| formula | symmetry | system | method | remark | result | measured |
|---|---|---|---|---|---|---|
| rock-salt BeO | - | - | HSEsol | - | calculated band gap Eg 10.2 eV | BeO (P63mc): band gap = 10.59 eV (ground-state structure, not zinc-blende; at Γ) |
| Lu10Mn12CuC18 | I-43m, cubic | - | r2SCAN | - | site magnetic moment (max.) 1.73 μB; net magnetization 0.00 T; spin polarization ratio at the Fermi energy (absolute value) 0.0 %; E(lowest non-FM order) − E(FM) -140 meV per magnetic atom | - |
| Mg4Mn5(AsO4)6 | P21/c, monoclinic | element: Mg | r2SCAN | - | hull distance of the fully Mg-depleted structure 86 meV atom⁻¹ | - |
| SrZnOS | P63mc, hexagonal | - | r2SCAN | - | net spin moment 0.0 μ_B/atom | - |
| CrI2 | R-3 | - | r²SCAN+rVV10 | - | E_f -0.5 eV atom⁻¹ | CrI2 (Cmcm): formation enthalpy = -156.9 kJ/mol (298.15 K) |
| K4V5O14 | C2, monoclinic | - | r2SCAN | - | theoretical density 2.83 g/cm³; formation energy ΔEcp relative to the most competing phases 30 meV atom⁻¹; E_coh per atom 5.43 eV atom⁻¹ | - |
| tetragonal spinel Mn3O4 | - | - | r²SCAN+U | - | net magnetization 0.00 T; E(lowest non-FM order) − E(FM) -44 meV per magnetic atom | saturation magnetisation = 0.274 T (body-centred tetragonal, 0 K) |
| Co3O4 | Cmmm, orthorhombic | compare: structure | PBEsol against the same structure | - | PBEsol energy relative to the lower-energy structure in its trial report 40 meV atom⁻¹ | - |
| Eu2SiO4 | C2/m | - | r2SCAN | - | theoretical density 6.78 g/cm³; E_coh per atom 6.13 eV atom⁻¹ | Eu2SiO4 (monoclinic, P21/c): density = 6.67 g/cm³ (single crystal, 293 K) |
| MnNiSn | F-43m, cubic | - | r²SCAN+rVV10 | - | cell volume per atom 17 Å3/atom | - |
| Ba2B5O9Cl | C2, monoclinic | - | G0W0 with spin-orbit coupling | - | calculated band gap Eg 7.9 eV | Ba2B5O9Cl (Pnn2): optical gap = 6.56 eV (powder, 300 K, UV-vis-NIR diffuse reflectance) |
| In3Ga3P2As4 | Pm | - | PBEsol | - | lattice parameter along the a axis 7.121 Å; b 4.099 Å; c-axis lattice parameter 10.05 Å | - |
| AcOBr | P4/nmm | - | r²SCAN+rVV10 | - | static dielectric constant 12 | - |
| Sr(SCN)2 | C2/m, monoclinic | - | r2SCAN | - | E_f -0.5 eV atom⁻¹ | - |
| cubic Rb2Te | - | - | PBEsol | - | theoretical density 3.301 g/cm³; mean NN distance 3.654 Å; lattice parameter along the a axis 8.438 Å; mean Te-site bond distance (CN = 8) 3.654 Å | a = 8.49 Å (powder); Rb2Te (phase not stated): density = 3.62 g/cm³ (pycnometric) |
| parascandolaite (KMgF3) | - | - | PBEsol | - | calculated largest energy gap near the Fermi level 7.116 eV; calculated HOMO-LUMO energy gap ΔEHL 7.116 eV | - |
| Sc2GaSe2F5 | I-4m2, tetragonal | - | r2SCAN | - | net spin moment 0.0 μ_B/atom | - |
| α-GeTe | - | under biaxial strain of +2% in the (0001) plane, other dimensions fixed | revPBE | - | mh* (harmonic average over directions) 0.292 m_0 | GeTe (R3m): hole mass = 0.3 m_e (2e+20 carriers per cm³, density-of-states) |
| Ca2FeGaO5 | Ima2 | - | r²SCAN+U | - | theoretical density 4.28 g/cm³; formation energy ΔEcp relative to the most competing phases -9 meV atom⁻¹ | - |
| YOBr | P4/nmm, tetragonal | - | G0W0 from r²SCAN (with r²SCAN's spin-orbit coupling added) | - | calculated smallest direct gap from G0W0 with spin-orbit coupling 6.61 eV; calculated Eg,dir − Eg (G0W0+SOC) 0.00 eV | - |
| La2InGa2 | Pbam, orthorhombic | - | r2SCAN | - | theoretical density 6.63 g/cm³; formation energy ΔEcp relative to the most competing phases 15 meV atom⁻¹; E_coh per atom 3.92 eV atom⁻¹; electronic density of states at the Fermi level N(EF) 0.34 per eV per atom | - |
| Gd2CI2 | P-3m1, trigonal | - | r²SCAN+rVV10 | the magnetic order is undecided | net spin moment 0.0 μ_B/atom | - |
| KSn2AsBr2 | P-6m2, hexagonal | - | PET-MAD-S 1.6 (machine-learned potential) | - | cell volume per atom 31 Å3/atom | - |
| MgZnTe2 | P3m1 | - | PBEsol | - | cell volume per atom 31 Å3/atom | - |